According to DFT-PBEsol, a substitutional iron impurity at the tin site (Fe_{Sn}) in CaSnO3 (space group R-3) (1 in every 8 substituted) has a total spin magnetic moment of the cell of 4 μB and a maximum spin magnetic moment on a single atom of 3.146 μB.

At the r²SCAN+rVV10 level, BiFeO (space group P2/c) shows a heat of formation of -0.74 eV per atom.

According to r²SCAN+rVV10 with HSE06 band edges, Fd-3m HfW2(100) on Fm-3m MgS(100) (remark: this method failed a lab check: a barrier's change between two metals on one substrate) has an electron barrier height of 0.99 eV and a hole barrier height of 2.85 eV.

According to DFT-r2SCAN, Li3Lu(BO3)2 (space group P21/c) has a hole effective mass at 5 degrees from the crystallographic a direction of 1.6 m₀, a hole eff. mass (5° from ab-plane normal) of 3.3 m₀ and a b-axis hole effective mass of 6.1 m₀.

In experiments on Ca3Al2 (amorphous), the density is 1.96 g/cm³. At the DFT-r2SCAN level, Ca3Al2 (space group P42/mnm) shows a convex hull distance ΔE_hull of 18 meV per atom, a cohesive energy E_c of 2.91 eV per atom and a D_calc of 2.00 g/cm³.

At the SOGGA level, a neutral hydrogen interstitial (H_{i}) in TaPtTe5 (space group Cmcm) (42-atom supercell) shows a N(E) within ~0.4 eV of E_F of 0.274 states/eV per atom.

At the r²SCAN+rVV10 level, trigonal BaMg2P2(10-11) with a tetragonal germanium dioxide (100) overlayer shows an ideal work of separation (W_sep) of 0.705 J m-2, a minimum distance across the interface d_min of 1.96 Å and an interface dipole Δ of 2.10 eV.

According to DFT-HSE06, NiSnF6 (space group R-3) has a lowest ω_opt(Γ) (< 0 if imaginary) of 97.32 cm-1.

According to r²SCAN+rVV10, melt-quenched amorphous Se0.81As0.19 (remark: a learned potential made the glass) has a harmonic specific heat at 500 K of 0.313 J g⁻¹ K⁻¹ and a harmonic specific heat at 600 K of 0.315 J g⁻¹ K⁻¹.

According to HISS+SOC, BaZrSb2O8 (space group P-3m1) has a calculated E_gap of 5.38 eV.

According to rVV10, 2H-NbSe2 (space group P63/mmc) (+1.5% biaxial strain in the (0001) plane) (remark: without LO-TO splitting) has a top zone-centre optical mode of 269 cm-1.

According to r²SCAN+U, WOF3 (space group P212121) has an average phonon frequency of the W atoms of 193 cm-1, an average phonon frequency of the O atoms of 470 cm-1 and an average phonon frequency of the F atoms of 327 cm-1.

According to DFT-r2SCAN, Sc4GeSbSe2 (space group P2/m) has a N_3d(E_F) of Sc in states/(eV·Sc atom) of 0.45, a N_4s(E_F) of Ge in states/(eV·Ge atom) of 0.002, a N_4p(E_F) of Ge in states/(eV·Ge atom) of 0.071, a N_5s(E_F) of Sb in states/(eV·Sb atom) of 0.002, a N_5p(E_F) of Sb in states/(eV·Sb atom) of 0.072 and a N_4p(E_F) of Se in states/(eV·Se atom) of 0.044.

At the DFT-r2SCAN level, PaO2F (space group P3m1) shows a convex hull distance ΔE_hull of 58 meV per atom, a cohesive energy E_c of 7.10 eV per atom, a D_calc of 8.18 g/cm³ and a formation energy E_f calculated with spin–orbit coupling (SOC) of -3.890 eV per atom.

According to DFT-r2SCAN, Ba4MgAg (space group P4/mmm) has a L* of 72, a CIELAB a* of 5, a CIELAB b* of 1 and a C* (CIELAB color) of 5.

According to evGW@r²SCAN, Mg3STe2 (space group Imm2) has a calculated lowest direct band-gap energy E_dir of 4.067 eV.

At the DFT-r2SCAN level, TiGeSi (space group C2/c) shows a K_0 of 135 GPa.

According to DFT-PBEsol, the (10-13) surface of CoMoN2 (space group P63/mmc) (no spin) has an E_surf of 2.02 J m-2.

According to DFT-r2SCAN, a substitutional arsenic impurity at the tin site (As_{Sn}) (next to 2 Ge and 2 Si) in ordered Sn0.25Ge0.625Si0.125 (space group Pm) (x_As = 25%) has a N(E) within ~0.4 eV of E_F of 0.198 states/eV per atom.

According to r²SCAN+rVV10, Ca2InBi6 (space group C2/m) has a ratio of absorption cross-section to particle volume for a small sphere suspended in water at wavelengths of 400 to 700 nm of 14 μm²/μm³ and a ratio of absorption cross-section to particle volume for a small sphere suspended in water at wavelengths of 700 to 1350 nm of 3.8 μm²/μm³.

According to r²SCAN+rVV10 shifted to the HSE06 gap, MgAu2F12 (space group P-4m2) has a RI (long-wavelength limit) of 1.77, an ε_∞ of 3.12, a n at 589 nm of 1.83, an optical birefringence (λ → ∞) of 0.044, a birefringence at 589 nm of 0.066 and an Abbe no. of 16.

At the DFT-r2SCAN level, BaSi(PO4)2 (space group C2/m) (at a temperature of 600 K) shows a κ_L,a of 2.8 W/m·K, a κ_L along b of 4.3 W/m·K and a c-axis phonon thermal conductivity k_ph of 1.6 W/m·K.

At the HSE06 + SOC level, Hg0.5Cd0.5S0.625Se0.375/ZnS0.25Te0.75 on ZnS0.25Te0.75(001) shows a conduction band discontinuity ΔE_c (positive if higher in ZnS0.25Te0.75) of 1.520 eV, a valence band discontinuity ΔE_v (positive if higher in Hg0.5Cd0.5S0.625Se0.375) of -0.575 eV, a calculated bandgap of Hg0.5Cd0.5S0.625Se0.375 of 0.875 eV and a calculated bandgap of ZnS0.25Te0.75 of 1.820 eV.

At the r²SCAN+rVV10 level, La3GeN (space group P4/mbm) shows a first-neighbor distance r(La–N) of 2.52 Å and a first-neighbor distance r(La–Ge) of 3.20 Å.

According to PBEsol+DMFT, AlB2-type CrB2 ((11-20)-plane biaxial strain: +2.25%) has a largest paramagnetic-state d-shell local moment at long times of 1.174 μB, a largest instantaneous d-shell magnetic moment of 2.217 μB and a mass enhancement m*/m of 2.887.

According to DFT-r2SCAN, Y4Fe3In16 (space group P4/mmm) has a principal component of the electric field gradient at the yttrium site of 1.66 ×10²¹ V/m² and an asymmetry parameter of the electric field gradient at Y of 0.80.

At the r²SCAN+rVV10 level, SeS (space group Fddd) shows a Se 4p orbital occupancy per atom of 4.0, an occupied Se 4p band centre relative to the VBM of -3.46 eV, a S 3p orbital occupancy per atom of 4.2 and an occupied S 3p band centre relative to the VBM of -3.65 eV.

Experimentally, unstrained RuGe (B20 cubic, P213) has a band gap of 0.15 eV (ceramic, electrical resistivity). At the GW (G0W0@HSE06) level, B20 RuGe (+2% axial strain in the [111] direction) (remark: doubtful) shows a calculated lowest direct band-gap energy E_dir of 0.590 eV.

According to DFT-r2SCAN, Cu6Hf2TaAs6 (space group P-31m) ((11-20)-plane biaxial strain: -1.5%) has a lattice constant a of 6.678 Å, a unit-cell parameter c of 6.283 Å, a D_calc of 9.227 g/cm³, an average nearest-neighbour interatomic distance of 2.441 Å, a d_min(As–first shell) of 2.374 Å and a longest As–neighbour distance in the first coordination sphere of 2.734 Å.

According to r²SCAN with HSE06's shift, melt-quenched amorphous silicon aluminum boron oxynitride (Al/(Si+Al+B) = 0.35, B/(Si+Al+B) = 0.06, N/(N+O) = 0.34) (remark: a learned potential made the glass) has a calculated optical band gap (Tauc) of 5.302 eV and a refractive index n at λ = 633 nm of 1.744.

According to r²SCAN+U, CoV3(PO4)4 (space group P1) has a first-neighbor distance r(P–O) of 1.49 Å, a first-neighbor distance r(V–O) of 1.90 Å and a first-neighbor distance r(Co–O) of 1.95 Å.

According to DFT-r2SCAN, Sr6Pd2N (space group P21/c) has a heat of formation of -0.51 eV per atom.